Te (P3121, trigonal) by LDA (remark: doubtful: it relaxed to a cell whose proportions differ from the given one's by over 8%; without LO-TO splitting) => highest zone-center phonon frequency 126 cm-1; vs experiment: highest zone-centre phonon = 141 cm⁻¹ (Raman at room temperature)